formula  symmetry  system  functional  result  experimental value
silver subfluoride (Ag2F)  P-3m1  -  GGA-PBEsol  unit-cell parameter a 2.946 angstrom; c lattice constant 5.738 angstrom; density ρ 9.035 g/cm3; mean nearest-neighbor separation 2.454 angstrom  a = 2.995, c = 5.712 Å (CdI2 type), density 8.57 g/cm³
wurtzite indium nitride  P63mc  (0001) biaxial strain, ε = +3%  GGA-PBEsol  unit-cell parameter a 3.637 angstrom; c lattice constant 5.561 angstrom; density ρ 6.716 g/cm3; mean nearest-neighbor separation 2.175 angstrom; distance from nitrogen to the closest atom in its first coordination shell 2.175 angstrom; maximum first-shell bond length around nitrogen 2.185 angstrom  unstrained InN (P63mc): a = 3.54, c = 5.7 Å, density 6.88 g/cm³
Fe3Co  R-3m  Zn substituting for Co, 20% Zn  LDA  unit-cell parameter a 7.818 angstrom; c lattice constant 2.391 angstrom; average distance from the impurity site to the 8 nearest atoms 2.426 angstrom; lattice volume change on a per-atom basis 0.591 %  -
SnZrHfSe6  -  2D sheet  GGA-PBEsol  unit-cell parameter a 3.749 angstrom; unit-cell edge length b 19.65 angstrom; mean nearest-neighbor separation 2.640 angstrom; thickness excluding van der Waals radii 3.410 angstrom; mean nearest-neighbour (NN) distance of selenium for a coordination number of 3 2.687 angstrom  -
wurtzite AlN  P63mc  at 2.5 GPa  GGA-PBEsol  unit-cell parameter a 3.103 angstrom; c lattice constant 4.966 angstrom; density ρ 3.287 g/cm3; mean nearest-neighbor separation 1.885 angstrom; distance from nitrogen to the closest atom in its first coordination shell 1.885 angstrom; maximum first-shell bond length around nitrogen 1.897 angstrom  AlN (point group 6mm, P63mc) at ambient pressure: density 3.26 g/cm³; AlN (wurtzite, P63mc) at ambient pressure: a = 3.11, c = 4.98 Å
3R-copper aluminum oxide  -  (0001) biaxial strain, ε = -0.5%  GGA-PBEsol  unit-cell parameter a 2.836 angstrom; c lattice constant 16.95 angstrom; density ρ 5.168 g/cm3; mean nearest-neighbor separation 1.867 angstrom; distance from copper to the closest atom in its first coordination shell 1.855 angstrom; maximum first-shell bond length around copper 1.855 angstrom  unstrained CuAlO2 (rhombohedral, R-3m): a = 2.864, c = 16.95 Å, density 5.104 g/cm³ (X-ray)
rock salt sodium chloride  Fm-3m  -  GGA-PBEsol  unit-cell parameter a 5.611 angstrom; density ρ 2.198 g/cm3; mean nearest-neighbor separation 2.805 angstrom; mean nearest-neighbour (NN) distance of chlorine for a coordination number of 6 2.805 angstrom  a = 5.639 Å (sodium chloride structure, 298 K), density 2.16 g/cm³ (face-centred cubic)
LiInO2  I41/amd  -  r²SCAN  unit-cell parameter a 4.333 angstrom; c lattice constant 9.291 angstrom; density ρ 5.854 g/cm3; mean nearest-neighbor separation 2.171 angstrom  a = 4.312, c = 9.342 Å (single crystal, diffraction)
wurtzite cadmium sulfide  P63mc  -  GGA-PBEsol  unit-cell parameter a 4.124 angstrom; c lattice constant 6.710 angstrom; density ρ 4.855 g/cm3; mean nearest-neighbor separation 2.521 angstrom; shortest distance between cadmium and a neighbouring atom 2.521 angstrom  a = 4.137, c = 6.716 Å (300 K), density 4.82 g/cm³ (hexagonal, 298 K)
SrAlGeH  P3m1  -1% biaxial strain in the (0001) plane  GGA-PBEsol  unit-cell parameter a 4.188 angstrom; c lattice constant 4.872 angstrom; density ρ 4.225 g/cm3; mean nearest-neighbor separation 2.110 angstrom; distance from strontium to the closest atom in its first coordination shell 2.463 angstrom; maximum first-shell bond length around strontium 2.463 angstrom  unstrained SrAlGeH (P3m1): a = 4.242 Å (295 K, powder X-ray diffraction)
AlBNP  P3m1  (0001) biaxial strain, ε = +0.8%  GGA-PBEsol  unit-cell parameter a 3.180 angstrom; c lattice constant 5.292 angstrom; density ρ 2.965 g/cm3; mean nearest-neighbor separation 1.772 angstrom; distance from boron to the closest atom in its first coordination shell 1.595 angstrom; maximum first-shell bond length around boron 1.595 angstrom  -
zirconium diarsenide  Pnma  Ge replacing As (Ge(As)) (7-fold site), with 12.5% germanium  GGA-PBE  unit-cell parameter a 6.796 angstrom; unit-cell edge length b 3.708 angstrom; c lattice constant 9.193 angstrom; average distance from the impurity site to the 7 nearest atoms 2.872 angstrom; lattice volume change on a per-atom basis -0.296 %  -
tantalum phosphide  I41md  -  GGA-PBEsol  unit-cell parameter a 3.310 angstrom; c lattice constant 11.29 angstrom; density ρ 11.37 g/cm3; mean nearest-neighbor separation 2.512 angstrom; distance from tantalum to the closest atom in its first coordination shell 2.512 angstrom; maximum first-shell bond length around tantalum 2.520 angstrom  a = 3.319, c = 11.341 Å (NbAs type), density 10.9 g/cm³ (NbAs type)
BaZn  R-3m  -  GGA-PBEsol  unit-cell parameter a 5.657 angstrom; c lattice constant 6.897 angstrom; density ρ 5.283 g/cm3; mean nearest-neighbor separation 3.448 angstrom; mean nearest-neighbour (NN) distance of zinc for a coordination number of 8 3.459 angstrom  -
InSc2N3  P-3m1  (0001) biaxial strain, ε = +1%  LDA  unit-cell parameter a 3.223 angstrom; c lattice constant 7.653 angstrom; density ρ 5.951 g/cm3; mean nearest-neighbor separation 2.238 angstrom; distance from nitrogen to the closest atom in its first coordination shell 2.219 angstrom; maximum first-shell bond length around nitrogen 2.298 angstrom  -
NaNCO  R3m  -1.2% biaxial strain in the (0001) plane  r²SCAN  unit-cell parameter a 3.518 angstrom; c lattice constant 15.15 angstrom; density ρ 1.993 g/cm3; mean nearest-neighbor separation 1.501 angstrom; distance from nitrogen to the closest atom in its first coordination shell 1.185 angstrom; maximum first-shell bond length around nitrogen 1.185 angstrom  unstrained NaNCO (F5_1 type, R3m): density 1.937 g/cm³; unstrained NaNCO (R3m): a = 3.576, c = 15.1 Å